Computed values

formula & space group & system & theory & remark & result & lab value \\
\hline
KHg(OCN)3 & Pnma & - & r²SCAN shifted to the HSE06 gap & - & index of refraction along a at a wavelength of 589 nm 1.75; refractive index n$_{b}$ at 589 nm 1.52; refractive index n$_{c}$ at 589 nm 1.86 & - \\
GaP(110) contacted by TiAl(110) & - & - & r²SCAN+rVV10 with HSE06 band edges & this method failed a lab check: a barrier's change between two metals on one substrate & n-type barrier height 1.18 eV; p-type barrier height 1.03 eV & - \\
NbVCo & Imma, orthorhombic & - & DFT-r2SCAN & - & plasma frequency ω$_{p}$ 3.05 eV; Fermi velocity v$_{F}$ (rms) 2.36 ×10⁵ m/s; ρ·λ 13.6 ×10⁻¹⁶ Ω m²; minimum plasma frequency 2.99 eV; highest plasma frequency ω$_{p}$ in any direction 3.16 eV; resistivity scaling figure of merit ρλ for the best axis 12.7 ×10⁻¹⁶ Ω m² & - \\
Rb3K2InCl6 & C2/m & - & r²SCAN+rVV10 & - & zz component of the K electric-field-gradient tensor in its principal axis system 0.38 ×10²¹ V/m²; EFG asymmetry (K) 0.06; magnitude of C$_{Q}$(K) 0.559 MHz; position of the highest-frequency peak in the potassium NQR spectrum 0.280 MHz; zz component of the In electric-field-gradient tensor in its principal axis system 0.63 ×10²¹ V/m²; EFG asymmetry (In) 0.64 & - \\
BaCuInSe3 & Cmcm & - & r²SCAN+rVV10 & - & rms displacement of In along the a axis at 298 K 0.105 Å; b-axis RMS displacement of In at 298 K 0.125 Å; root-mean-square displacement of indium along the c axis at 298 K 0.109 Å; rms displacement of Se along the a axis at 298 K 0.109 Å; b-axis RMS displacement of Se at 298 K 0.110 Å; root-mean-square displacement of selenium along the c axis at 298 K 0.104 Å & - \\
La2AgAl & P4/mmm & - & DFT-r2SCAN & metallic, and in good metals electrons carry most of the heat & Pugh's ratio B/G 2.10; longitudinal elastic wave velocity (v$_{l}$) 3.68 km s⁻¹; shear sound velocity 1.99 km s⁻¹; Debye sound velocity v$_{D}$ 2.22 km s⁻¹; T$_{D}$ 218 K; minimum lattice thermal conductivity 0.47 W/m-K & - \\
BaNi$_{9}$As$_{5}$ & P6$_{3}$/mmc, hexagonal & - & DFT-r2SCAN & - & E$_{form}$ -0.48 eV atom⁻¹ & - \\
Zr$_{2}$Mo$_{3}$Cr & R$\bar{3}$m, rhombohedral & - & DFT-r2SCAN & - & magnitude of C$_{Q}$(Mo) 2.51 MHz; position of the highest-frequency peak in the molybdenum NQR spectrum 0.716 MHz; zz component of the Cr electric-field-gradient tensor in its principal axis system -1.44 ×10²¹ V/m²; EFG asymmetry (Cr) 0.00; magnitude of C$_{Q}$(Cr) 5.24 MHz; position of the highest-frequency peak in the chromium NQR spectrum 2.62 MHz & - \\
1T-tungsten diselenide & - & - & rev-vdW-DF2 & - & E$_{form}$ -0.30 eV atom⁻¹ & WSe2 (P63/mmc): formation enthalpy -190 kJ/mol (at 298 K) \\
RbPaTe$_{2}$ & R$\bar{3}$m, rhombohedral & - & r²SCAN+rVV10 & - & density of states at the Fermi level with spin-orbit coupling 0.48 per eV per atom & - \\
Ca$_{2}$Ir$_{2}$Ga & C2/c, monoclinic & - & DFT-r2SCAN & - & mean net atomic charge of Ca from Bader analysis 1.36 e; mean net atomic charge of Ir from Bader analysis -1.46 e; mean net atomic charge of Ga from Bader analysis 0.19 e & - \\
CsCeF$_{5}$ & Immm, orthorhombic & - & r²SCAN shifted to the HSE06 gap & - & direct absorption onset at α = 1 μm⁻¹ 5.78 eV; calculated offset of the absorption onset above the band gap 0.54 eV; direct absorption onset at α = 10 μm⁻¹ 5.82 eV; direct-transition absorption coefficient α(589 nm) 0.00 per μm; maximum theoretical PV efficiency for a 0.5-micrometer-thick absorber (direct absorption only) 0.0 % & - \\
MgHf2Cu6 & P6/mmm & - & DFT-r2SCAN & - & wavelength at the reflectance minimum 410 nm; R at the reflectance dip 47 % & - \\
Ba$_{2}$NiPtO$_{6}$ & Fm$\bar{3}$m, cubic & - & r²SCAN+U & - & zz component of the Ba electric-field-gradient tensor in its principal axis system 0.00 ×10²¹ V/m²; zz component of the Ni electric-field-gradient tensor in its principal axis system 0.00 ×10²¹ V/m²; zz component of the Pt electric-field-gradient tensor in its principal axis system 0.00 ×10²¹ V/m²; zz component of the O electric-field-gradient tensor in its principal axis system 13.1 ×10²¹ V/m²; EFG asymmetry (O) 0.00; magnitude of C$_{Q}$(O) 8.13 MHz & - \\
Nb$_{5}$Pd & Cmmm, orthorhombic & - & DFT-r2SCAN & - & elastic shear modulus 61.5 GPa; Young modulus 166 GPa; Poisson's ratio ν 0.35; density 9.07 g/cm^3; bulk modulus B 185 GPa; universal anisotropy index A^U 0.22 & - \\
CaPd$_{4}$Zn$_{2}$In & R$\bar{3}$m, rhombohedral & - & DFT-r2SCAN & - & partial DOS of Ca 3d states at E$_{F}$ per eV and Ca atom 0.33; partial DOS of Pd 4d states at E$_{F}$ per eV and Pd atom 0.25; partial DOS of Zn 3d states at E$_{F}$ per eV and Zn atom 0.006; partial DOS of In 5s states at E$_{F}$ per eV and In atom 0.055; partial DOS of In 5p states at E$_{F}$ per eV and In atom 0.72 & - \\
Fe$_{5}$Sn & Cmmm, orthorhombic & - & DFT-PBEsol & - & average DOS within approximately ±0.2 eV of the Fermi level 0.824 states/eV per atom; spin polarization ratio near the Fermi energy -17.74 %; largest atomic spin magnetic moment 2.435 μ_B & - \\
Li$_{4}$Sr$_{3}$Si$_{2}$N$_{6}$ & C2/m, monoclinic & 600 K & DFT-r2SCAN & - & a-axis lattice thermal conductivity 1.8 W/m-K; lattice contribution to the b-axis thermal conductivity 1.7 W/m-K; κ$_{L}$ along c 2.0 W/m-K & - \\
layered LCO & R$\bar{3}$m, rhombohedral & - & HSE06+BSE & - & E$_{X}$ (lowest bright state) 3.819 eV & - \\
YIrSi & P2$_{1}$/c, monoclinic & - & DFT-r2SCAN & - & real part of the relative permittivity at 633 nm 5.6; dielectric loss factor ε″ at 633 nm wavelength 20 & - \\
Ca$_{2}$RhNbO$_{6}$ & P2$_{1}$/c, monoclinic & 300 K & DFT-r2SCAN & - & κ$_{L}$ ∥ a (within one 100 nm grain) 5.3 W/m-K; lattice thermal conductivity along the b axis within a single 100 nm grain 4.9 W/m-K; lattice contribution to the thermal conductivity along c within one grain of size 100 nm 5.0 W/m-K & - \\
C$_{17}$H$_{10}$ClF$_{4}$N$_{3}$ & P$\bar{1}$, triclinic & - & r²SCAN+rVV10 shifted to the HSE06 gap & - & refractive index in the long-wavelength limit 1.76; electronic part of the relative permittivity (ε$_{el}$) 3.09; refractive index at a wavelength of 589 nm 1.81; long-wavelength birefringence 0.261; 589 nm birefringence 0.304; Abbe's number 20 & - \\
Co$_{3}$Fe(PO$_{4}$)$_{4}$ & Pm, monoclinic & - & r²SCAN+U & - & P–O nearest-neighbor distance 1.51 Å; Co–O nearest-neighbor distance 1.84 Å; Fe–O nearest-neighbor distance 1.91 Å & - \\
C$_{10}$H$_{7}$F$_{3}$O$_{3}$ & P$\bar{1}$, triclinic & - & r²SCAN+rVV10 & - & 45 component of the elastic stiffness tensor in Voigt notation 1.2 GPa; 46 component of the elastic stiffness tensor in Voigt notation -1.6 GPa; 56 component of the elastic stiffness tensor in Voigt notation 1.1 GPa & - \\